Calculated properties

Task: estimate the DFT-r2SCAN result for AgIr2Rh (P3m1, no. 156).
Answer: formation energy from the elements 0.15 eV/atom

Task: estimate the DFT-r2SCAN result for KGaSi (P63/mmc).
Answer: electronic dielectric constant 14.42

Q: What does DFT-r2SCAN give for Ge3Ni2Ta5 (C2/m, no. 12)?
A: The V/N is 15.0 Å^3/atom.

Task: estimate the DFT-r2SCAN result for Ni2Sc3B2N3 (I4/mmm).
Answer: K0 215 GPa

Task: estimate the DFT-r2SCAN result for AsOSe2Y (P21/m, no. 11).
Answer: crystallographic density Dx 5.22 g/cc, energy relative to the most stable decomposition products 13 meV/atom and E_coh per atom 4.74 eV/atom

Task: estimate the DFT-PBE result for Ge2NiPt3Si2 (Pm, no. 6) (biaxially strained by +1.2% in the (001) plane).
Answer: density of states within about 0.2 eV of the Fermi energy 0.279 states/eV per atom, strain energy 2.926 meV/atom and mean in-plane stress σ∥ (positive = tensile) 2.601 GPa

Task: estimate the PET-OMat-S (machine-learned potential) result for AlBP2 (R3m, no. 160) (under uniaxial strain of +2% in the [11-20] direction).
Answer: average κL at 300 K 50.16 W/(m K), κL perpendicular to c at 300 K 46.94 W/(m K), c-axis lattice thermal conductivity at 300 K 56.60 W/(m K) and average lattice thermal conductivity of the isotopically pure crystal at 300 K 50.70 W/(m K)

Q: What does DFT-r2SCAN give for Ba3Cu2Ag4Ge6 (I4/mmm)?
A: The crystallographic density Dx is 7.10 g/cc, the E_coh per atom is 3.59 eV/atom and the density of states at the Fermi energy is 0.365 per eV per atom.

Task: estimate the optB86b-vdW result for BF2N2P (P21, no. 4).
Answer: exfoliation energy 15.7 meV Å⁻²

Q: What does WC give for beta-sodium azide (R-3m before relaxation)?
A: The CBM effective mass is 1.48 m₀.

Task: estimate the r²SCAN+D4 result for S2O7I3Cl3 (P1).
Answer: crystallographic density Dx 3.05 g/cc and energy relative to the most stable decomposition products 17 meV/atom

Q: What does r²SCAN+D4 give for Bi3IrRh2Zr3 (Imm2, no. 44)?
A: The formation energy from the elements is -0.81 eV/atom.

Q: What does DFT-r2SCAN give for HMgRh (I4/mmm, no. 139)?
A: The phonon-limited resistivity along the most conductive direction at 300 K is 7.20 uOhm cm.

Task: estimate the DFT-r2SCAN result for HfVNbN3 (I4mm) (on the lattice of HfTiNbN3).
Answer: density of states within about 0.2 eV of the Fermi energy 0.538 states/eV per atom, direction-averaged Drude plasma frequency 6.121 eV, basal-plane Drude plasma energy ħω_p 7.471 eV, Drude plasma energy ħω_p along the c axis 0.877 eV, direction-averaged ρλ 7.636 10⁻¹⁶ Ω m² and ρλ figure of merit for basal-plane transport 5.126 10⁻¹⁶ Ω m²

Q: What does DFT-PBEsol give for Ni2P2Y (I4/mmm, no. 139)?
A: The formation energy from the elements is -1.13 eV/atom.

Task: estimate the DFT-PBE result for WMoC (R3m).
Answer: cell parameter a 2.982 angstrom, c lattice constant 14.59 angstrom, crystallographic density Dx 12.94 g/cc, average nearest-neighbor distance 2.124 angstrom and smallest interatomic separation 2.122 angstrom

Task: estimate the DFT-r2SCAN result for Cu2HfLi2S4 (R-3m, no. 166).
Answer: formation energy from the elements -1.13 eV/atom

Q: What does DFT (LDA) give for KPSn (P63mc, no. 186)?
A: The hole effective mass (harmonic mean over directions) is 0.359 m₀.

Q: What does r²SCAN+U give for Mn3CrO4 (P-42m)?
A: The total magnetic moment per atom is 0.12 μB per atom.

Q: What does PET-MAD-S 1.6+D3(BJ) (machine-learned potential) give for a two-dimensional (2D) nanosheet of bismuth(III) telluride (R-3m, no. 166) (3 layers thick)?
A: The cleaving energy is 0.33 J/m2.

Task: estimate the DFT (LDA) result for a two-dimensional (2D) nanosheet of Bi2SeTe2 (R-3m, no. 166) (2 layers thick).
Answer: cleaving energy 0.29 J/m2

Task: estimate the DFT-r2SCAN result for AlB2-type chromium diboride.
Answer: V/N 7.8 Å^3/atom
As measured, it has a volume of 7.82 Å³/atom (diffraction).

Task: estimate the r²SCAN+U result for CoF6Mg (P-31c, no. 163).
Answer: calculated Eg 1.95 eV

Task: estimate the DFT-r2SCAN result for Li4Sb4Sr3 (Immm, no. 71).
Answer: crystallographic density Dx 4.48 g/cc, E_coh per atom 3.03 eV/atom and density of states at the Fermi energy 0.09 per eV per atom
Experiment gives it a density of 4.52 g/cm³ (single crystal, measured density).